Computed values

Y2Rh4Ga3BC2 (Amm2)
functional: PET-MAD-S 1.6 (machine-learned potential)
average volume per atom: 15.8 Å³ per atom

ZnAuIrTi (No. 99)
functional: r2SCAN meta-GGA
average volume per atom: 15.3 Å³ per atom

Cr4S5 (No. 36)
functional: r2SCAN meta-GGA
average volume per atom: 16.8 Å³ per atom

Al2GaMoNb4 (No. 140)
functional: r2SCAN meta-GGA
average volume per atom: 16.7 Å³ per atom

SnRhBa (No. 198)
functional: r2SCAN meta-GGA
average volume per atom: 30.0 Å³ per atom

CoNi2Be3 (P-3m1)
functional: r2SCAN meta-GGA
average volume per atom: 8.6 Å³ per atom

Ba3CaTa2O9 (barium calcium tantalate) (No. 164)
functional: MACE-MPA-0 (machine-learned potential)
average volume per atom: 15.2 Å³ per atom

EuFe2P2 (I4/mmm)
functional: r2SCAN meta-GGA
average volume per atom: 16.6 Å³ per atom

KCo4Te4 (Amm2)
functional: r2SCAN meta-GGA
average volume per atom: 28.0 Å³ per atom

ZnIr3 (No. 123)
functional: r2SCAN meta-GGA
average volume per atom: 14.0 Å³ per atom

alpha-Bi2SeO5 (No. 39)
functional: rVV10
average volume per atom: 16.4 Å³ per atom
experiment: volume = 15.91 Å³/atom (293 K, diffraction)

Ag7Cu2 (No. 139)
functional: r2SCAN meta-GGA
average volume per atom: 16.0 Å³ per atom

Sr0.333Ca2.667SiO (No. 62), random alloy
functional: r²SCAN+rVV10
remark: The cell didn't keep the structure that is given, since the atoms of one kind of site moved 0.18 Å together, so its values are those of a distorted form
average volume per atom: 21.1 Å³ per atom

ordered Sn0.5Ge0.5Se (No. 166)
functional: PET-OMat-S (machine-learned potential)
average volume per atom: 25.2 Å³ per atom

C2H2N4O12 (No. 14)
functional: PET-OMat-S+D3(BJ) (machine-learned potential)
average volume per atom: 12.0 Å³ per atom
experiment: volume = 11.43 Å³/atom (173 K, diffraction)

AuMgSrSi2 (No. 119)
functional: DFT-LDA
average volume per atom: 19.5 Å³ per atom

Ga7N3Sb4 (No. 146)
functional: PET-OMat-S (machine-learned potential)
average volume per atom: 20.2 Å³ per atom

AgCu2Ru (No. 216)
functional: PET-OMat-S (machine-learned potential)
average volume per atom: 14.1 Å³ per atom

Hf5MgN6 (No. 12)
functional: r2SCAN meta-GGA
average volume per atom: 11.4 Å³ per atom

In2GaAl2N5 (R3m), +1% uniaxial strain along [1-100]
functional: r2SCAN meta-GGA
average volume per atom: 12.7 Å³ per atom

ZrCrN2 (No. 12), parallel spins
functional: DFT (PBEsol)
average volume per atom: 10.2 Å³ per atom

Pd2Mg4La (No. 65)
functional: r2SCAN meta-GGA
average volume per atom: 21.9 Å³ per atom

Fe2NiSe4 (No. 8)
functional: r2SCAN meta-GGA
average volume per atom: 18.5 Å³ per atom

Ni3AgCu2Sb2 (R3m)
functional: r2SCAN meta-GGA
average volume per atom: 14.4 Å³ per atom